DFT results

r2SCAN-L run on CsCuS6 (P-1) finished: volume per atom = 26.0 Å^3/atom [experimental value: volume 25.24 Å³/atom (diffraction)]